C₁₃H₁₁NO₄ (space group P1̄, triclinic)
functional: r²SCAN
r2SCAN gap without SOC: 2.29 eV

Y5CuW8O32 (space group C2)
functional: r²SCAN
r2SCAN gap without SOC: 0.90 eV

antiperovskite Sr₃BiN
functional: r²SCAN
r2SCAN gap without SOC: 0.57 eV
observed: optical gap = 0.89 eV (at an unstated temperature, by diffuse reflectance, on a powder)

C₁₄H₉Cl₃N₂ (space group P1̄, triclinic)
functional: r²SCAN
r2SCAN gap without SOC: 3.67 eV